We ran DFT-r2SCAN on Li3Pd2Sn (Fddd) and found that its N(E$_F$) with SOC is 0.25 per eV per atom. We ran PET-OMat-S (machine-learned potential) on D019 MoIr$_3$ (-0.75% (0001) biaxial strain) and found that its lowest zone-center optical phonon frequency (negative if imaginary) is 104.2 cm-1. We ran DFT-HSE06 on Na$_3$B$_6$O$_{10}$Br (Pnma, #62) and found that its theoretical minimum direct energy gap is 6.15 eV and its bandgap calculated with spin–orbit coupling (SOC) is 6.08 eV. We ran r2SCAN+rVV10 on SrNi4Bi12 (Im-3) and found that its nearest-neighbour Ni–Bi distance is 2.67 angstrom and its nearest-neighbour Sr–Bi distance is 3.58 angstrom. We ran r2SCAN+U on BaMn$_2$F$_6$ (11-20) (P-31m, #162) (top layer 2 F, then F) and found that its magnetic moment within the atomic spheres of the uppermost Mn atoms is 4.06 Bohr magnetons. We ran r2SCAN+rVV10 on Tl$_5$ScSe$_4$ (C2/m, #12) and found that its energy above hull (E$_{hull}$) is 31 meV atom⁻¹, its cohesive energy E$_c$ is 3.49 eV per atom, its mass density is 7.85 g/cm3 and its formation energy per atom including spin-orbit coupling is -0.754 eV per atom. When Cs$_2$LiCl$_3$ (C2/c, #15) is calculated with DFT-HSE06, the theoretical minimum direct energy gap is 6.47 eV and the bandgap calculated with spin–orbit coupling (SOC) is 6.45 eV. We ran r2SCAN+DMFT at 600 K with a fixed double counting, paramagnetic on Nb$_2$Mn$_4$Al$_3$C$_3$ (Cmcm, #63) (double counting: fixed, bands: r2scan, kelvin: 600) and found that its theoretical paramagnetic-phase band gap from dynamical mean-field theory is 0.0 eV, its largest screened local moment along one axis from paramagnetic DMFT is 0.54 Bohr magnetons and its largest equal-time local moment ⟨m_z²⟩^(1/2) from dynamical mean-field theory (DMFT) is 2.01 Bohr magnetons. We ran DFT-r2SCAN on La$_2$Co$_3$IrSi$_4$ (P-4m2, #115) and found that its logarithmic derivative of the magnetic moment with respect to volume is 2.85 and its bulk modulus B is 121 GPa. We ran DFT-r2SCAN on GaAl$_3$O$_6$ (001) (P-1, #2) (top layer Al$_2$O$_4$, then GaAl) and found that its unoccupied surface-state depth (E$_c$ − E$_{ss}$) is 0.21 eV and its scalar surface stress ½ Tr f (positive if tensile) is 3.2 N/m. When hexagonal MnCoGe (P6$_3$/mmc, #194) (-1.5% axial strain in the [11-20] direction) is calculated with DFT-PBEsol, the electronic DOS in a window of about ±0.2 eV centered on the Fermi energy is 0.764 states/eV per atom, the near-E$_F$ spin polarization is -8.39 %, the max. atomic spin moment m$_s$ is 2.435 Bohr magnetons, the strain energy is 2.144 meV atom⁻¹ and the uniaxial stress (tension positive) is -3.929 GPa. Measurements on MnCoGe (hexagonal Ni2In-type, P63/mmc) find an ordered moment of 2.4 μB (for Mn, NMR). When La$_3$Ir$_2$Pd$_2$Ge$_4$ (Immm, #71) is calculated with DFT-r2SCAN, the R(450 nm) is 41 %, the R(550 nm) is 39 %, the R(633 nm) is 45 % and the R(650 nm) is 46 %.